DFT results

[DFT-PBEsol] Zr4PN3 (space group Pm-3m): orientation-averaged linear thermal expansion coefficient αL(300 K) = 10.19 ppm/K, mean Gruneisen parameter ⟨γ⟩ (300 K) = 2.526, heat capacity at constant pressure (300 K) = 173.20 J/(mol K), entropy at 298.15 K = 189.44 J/(mol K)
[DFT-PBEsol] A15 PtMo3: orientation-averaged linear thermal expansion coefficient αL(300 K) = 6.769 ppm/K, mean Gruneisen parameter ⟨γ⟩ (300 K) = 2.241, heat capacity at constant pressure (300 K) = 98.44 J/(mol K), entropy at 298.15 K = 137.24 J/(mol K)
[DFT-r2SCAN] Al2GaSc3N6 (space group P-3m1): orientation-averaged linear thermal expansion coefficient αL(300 K) = 8.344 ppm/K, mean Gruneisen parameter ⟨γ⟩ (300 K) = 1.936, heat capacity at constant pressure (300 K) = 222.7 J/(mol K), entropy at 298.15 K = 189.2 J/(mol K)
[DFT-PBEsol] In8Au3Ni (space group Pm-3m): orientation-averaged linear thermal expansion coefficient αL(300 K) = 16.50 ppm/K, mean Gruneisen parameter ⟨γ⟩ (300 K) = 2.061, heat capacity at constant pressure (300 K) = 304.0 J/(mol K), entropy at 298.15 K = 535.2 J/(mol K)
[PET-OMAD-S (machine-learned potential)] TiNb2Ir9 (space group P-3m1): orientation-averaged linear thermal expansion coefficient αL(300 K) = 6.954 ppm/K, mean Gruneisen parameter ⟨γ⟩ (300 K) = 2.249, heat capacity at constant pressure (300 K) = 288.8 J/(mol K), entropy at 298.15 K = 401.8 J/(mol K)
[PET-OMAD-S (machine-learned potential)] Ga4PN3 (space group Cm): orientation-averaged linear thermal expansion coefficient αL(300 K) = 4.585 ppm/K, mean Gruneisen parameter ⟨γ⟩ (300 K) = 0.777, heat capacity at constant pressure (300 K) = 156.72 J/(mol K), entropy at 298.15 K = 162.72 J/(mol K)
[PET-OMAD-S (machine-learned potential)] ordered Hf0.75Zr0.25C (space group Pm-3m): orientation-averaged linear thermal expansion coefficient αL(300 K) = 6.201 ppm/K, mean Gruneisen parameter ⟨γ⟩ (300 K) = 1.615, heat capacity at constant pressure (300 K) = 38.62 J/(mol K), entropy at 298.15 K = 39.84 J/(mol K)
[DFT-PBEsol] NbS (space group P-6m2): orientation-averaged linear thermal expansion coefficient αL(300 K) = 7.501 ppm/K, mean Gruneisen parameter ⟨γ⟩ (300 K) = 1.815, heat capacity at constant pressure (300 K) = 45.02 J/(mol K), entropy at 298.15 K = 48.06 J/(mol K)
[DFT-r2SCAN] Ga2Cu2Te3Se (space group C2): orientation-averaged linear thermal expansion coefficient αL(300 K) = 9.549 ppm/K, mean Gruneisen parameter ⟨γ⟩ (300 K) = 1.076, heat capacity at constant pressure (300 K) = 193.12 J/(mol K), entropy at 298.15 K = 313.84 J/(mol K)
[DFT-PBEsol] B2 AlIr (space group Pm-3m): orientation-averaged linear thermal expansion coefficient αL(300 K) = 7.715 ppm/K, mean Gruneisen parameter ⟨γ⟩ (300 K) = 2.068, heat capacity at constant pressure (300 K) = 45.38 J/(mol K), entropy at 298.15 K = 53.88 J/(mol K)
[DFT-PBEsol] AlCuO2 (space group C2/m): orientation-averaged linear thermal expansion coefficient αL(300 K) = 6.370 ppm/K, mean Gruneisen parameter ⟨γ⟩ (300 K) = 1.121, heat capacity at constant pressure (300 K) = 71.40 J/(mol K), entropy at 298.15 K = 65.60 J/(mol K) [expt.: AlCuO2 (R-3m): standard entropy = 16 cal/(mol K) (298 K); AlCuO2 (delafossite, R-3m): linear thermal expansion coefficient = 4.1 10⁻⁶/K (along c)]
[DFT-r2SCAN] AlAgTe2 (space group I-42d): orientation-averaged linear thermal expansion coefficient αL(300 K) = 7.303 ppm/K, mean Gruneisen parameter ⟨γ⟩ (300 K) = 0.811, heat capacity at constant pressure (300 K) = 94.92 J/(mol K), entropy at 298.15 K = 167.16 J/(mol K)
[DFT-PBEsol] Ni4W (space group I4/m): orientation-averaged linear thermal expansion coefficient αL(300 K) = 8.424 ppm/K, mean Gruneisen parameter ⟨γ⟩ (300 K) = 1.918, heat capacity at constant pressure (300 K) = 119.90 J/(mol K), entropy at 298.15 K = 143.40 J/(mol K) [expt.: heat capacity = 29 cal/(mol K) (298 K)]
[DFT-r2SCAN] B4AsP3 (space group Cm): orientation-averaged linear thermal expansion coefficient αL(300 K) = 3.036 ppm/K, mean Gruneisen parameter ⟨γ⟩ (300 K) = 0.717, heat capacity at constant pressure (300 K) = 121.52 J/(mol K), entropy at 298.15 K = 88.64 J/(mol K)
[PET-OMAD-S (machine-learned potential)] In4AuCu (space group P4/mmm): orientation-averaged linear thermal expansion coefficient αL(300 K) = 20.50 ppm/K, mean Gruneisen parameter ⟨γ⟩ (300 K) = 2.182, heat capacity at constant pressure (300 K) = 152.10 J/(mol K), entropy at 298.15 K = 269.34 J/(mol K)
[DFT-PBEsol] InSe (space group Pnnm) (remark: doubtful: it relaxed to a cell whose proportions differ from the given one's by over 8%): orientation-averaged linear thermal expansion coefficient αL(300 K) = 3.627 ppm/K, mean Gruneisen parameter ⟨γ⟩ (300 K) = 0.177, heat capacity at constant pressure (300 K) = 48.30 J/(mol K), entropy at 298.15 K = 85.44 J/(mol K) [expt.: InSe (P63/mmc): heat capacity = 49.42 J/(mol K) (298.15 K, adiabatic calorimetry); InSe (phase not stated): linear thermal expansion coefficient = 12.4 10⁻⁶/K (along c, 300 K); InSe (rhombohedral, R3m): standard entropy = 81.6 J/(mol K) (298 K)]
[DFT-PBEsol] AlTiN2 (space group P4/mmm): orientation-averaged linear thermal expansion coefficient αL(300 K) = 7.420 ppm/K, mean Gruneisen parameter ⟨γ⟩ (300 K) = 1.839, heat capacity at constant pressure (300 K) = 71.92 J/(mol K), entropy at 298.15 K = 52.92 J/(mol K)
[DFT-r2SCAN] zinc-blende GaN (space group F-43m), at 3 GPa: orientation-averaged linear thermal expansion coefficient αL(300 K) = 3.258 ppm/K, mean Gruneisen parameter ⟨γ⟩ (300 K) = 0.797, heat capacity at constant pressure (300 K) = 34.70 J/(mol K), entropy at 298.15 K = 31.56 J/(mol K) [expt.: GaN (P63mc) at ambient pressure: heat capacity = 36 J/(mol K), standard entropy = 36.4 J/(mol K) (at 298 K, by low-temperature heat-capacity calorimetry); GaN (hexagonal, P63mc) at ambient pressure: linear thermal expansion coefficient = 5.59 10⁻⁶/K]
[DFT-PBEsol] RhF3 (space group R-3c): orientation-averaged linear thermal expansion coefficient αL(300 K) = 11.86 ppm/K, mean Gruneisen parameter ⟨γ⟩ (300 K) = 0.792, heat capacity at constant pressure (300 K) = 79.88 J/(mol K), entropy at 298.15 K = 80.24 J/(mol K)
[PET-OMAD-S (machine-learned potential)] fcc Ru: orientation-averaged linear thermal expansion coefficient αL(300 K) = 7.327 ppm/K, mean Gruneisen parameter ⟨γ⟩ (300 K) = 2.462, heat capacity at constant pressure (300 K) = 23.88 J/(mol K), entropy at 298.15 K = 30.31 J/(mol K) [expt.: Ru (P63/mmc): linear thermal expansion coefficient = 6.4 10⁻⁶/K (polycrystal, 298 K, CRC Handbook value), heat capacity = 23.7 J/(mol K) (273 to 373 K, mean over the range), standard entropy = 6.82 cal/(mol K) (298 K, low-temperature calorimetry)]
[PET-OMAD-S (machine-learned potential)] Pd4ScLi3 (space group Im-3m): orientation-averaged linear thermal expansion coefficient αL(300 K) = 18.20 ppm/K, mean Gruneisen parameter ⟨γ⟩ (300 K) = 1.874, heat capacity at constant pressure (300 K) = 182.72 J/(mol K), entropy at 298.15 K = 243.60 J/(mol K)
[DFT-PBEsol] B2 AlPd: orientation-averaged linear thermal expansion coefficient αL(300 K) = 13.24 ppm/K, mean Gruneisen parameter ⟨γ⟩ (300 K) = 2.480, heat capacity at constant pressure (300 K) = 48.02 J/(mol K), entropy at 298.15 K = 65.60 J/(mol K)
[DFT-r2SCAN] GaTi3C (space group Pm-3m): orientation-averaged linear thermal expansion coefficient αL(300 K) = 6.923 ppm/K, mean Gruneisen parameter ⟨γ⟩ (300 K) = 1.390, heat capacity at constant pressure (300 K) = 106.10 J/(mol K), entropy at 298.15 K = 123.10 J/(mol K)
[PET-OMAD-S (machine-learned potential)] Sn2PdAg5 (space group I4/mmm): orientation-averaged linear thermal expansion coefficient αL(300 K) = 23.80 ppm/K, mean Gruneisen parameter ⟨γ⟩ (300 K) = 3.169, heat capacity at constant pressure (300 K) = 208.64 J/(mol K), entropy at 298.15 K = 364.48 J/(mol K)
[DFT-r2SCAN] In2Si2O7 (space group C2/m): orientation-averaged linear thermal expansion coefficient αL(300 K) = 2.263 ppm/K, mean Gruneisen parameter ⟨γ⟩ (300 K) = 0.490, heat capacity at constant pressure (300 K) = 186.0 J/(mol K), entropy at 298.15 K = 181.8 J/(mol K)
[DFT-PBEsol] Cu2GaBSe4 (space group I-4): orientation-averaged linear thermal expansion coefficient αL(300 K) = 8.379 ppm/K, mean Gruneisen parameter ⟨γ⟩ (300 K) = 1.068, heat capacity at constant pressure (300 K) = 180.96 J/(mol K), entropy at 298.15 K = 254.24 J/(mol K)
[PET-OMAD-S (machine-learned potential)] rock-salt HfC (space group Fm-3m): orientation-averaged linear thermal expansion coefficient αL(300 K) = 6.545 ppm/K, mean Gruneisen parameter ⟨γ⟩ (300 K) = 1.716, heat capacity at constant pressure (300 K) = 38.74 J/(mol K), entropy at 298.15 K = 41.92 J/(mol K) [expt.: linear thermal expansion coefficient = 6.59 10⁻⁶/K (fcc), heat capacity = 37.28 J/(mol K) (295.35 K, zone-refined), standard entropy = 41.173 J/(mol K) (298 K)]
[DFT-PBEsol] AlY (space group Pm-3m): orientation-averaged linear thermal expansion coefficient αL(300 K) = 12.35 ppm/K, mean Gruneisen parameter ⟨γ⟩ (300 K) = 1.468, heat capacity at constant pressure (300 K) = 47.92 J/(mol K), entropy at 298.15 K = 65.94 J/(mol K)
[PET-OMAD-S (machine-learned potential)] InCuTeS (space group Cc): orientation-averaged linear thermal expansion coefficient αL(300 K) = 6.991 ppm/K, mean Gruneisen parameter ⟨γ⟩ (300 K) = 0.773, heat capacity at constant pressure (300 K) = 94.80 J/(mol K), entropy at 298.15 K = 156.44 J/(mol K)
[PET-OMAD-S (machine-learned potential)] YSi (space group P21/m): orientation-averaged linear thermal expansion coefficient αL(300 K) = 8.990 ppm/K, mean Gruneisen parameter ⟨γ⟩ (300 K) = 1.327, heat capacity at constant pressure (300 K) = 45.96 J/(mol K), entropy at 298.15 K = 55.92 J/(mol K)
[DFT-PBEsol] NiRh3Si8 (space group Pm-3m): orientation-averaged linear thermal expansion coefficient αL(300 K) = 7.654 ppm/K, mean Gruneisen parameter ⟨γ⟩ (300 K) = 1.596, heat capacity at constant pressure (300 K) = 265.9 J/(mol K), entropy at 298.15 K = 287.8 J/(mol K)
[DFT-PBEsol] LiAlSi (space group F-43m): orientation-averaged linear thermal expansion coefficient αL(300 K) = 11.37 ppm/K, mean Gruneisen parameter ⟨γ⟩ (300 K) = 1.109, heat capacity at constant pressure (300 K) = 63.69 J/(mol K), entropy at 298.15 K = 60.87 J/(mol K)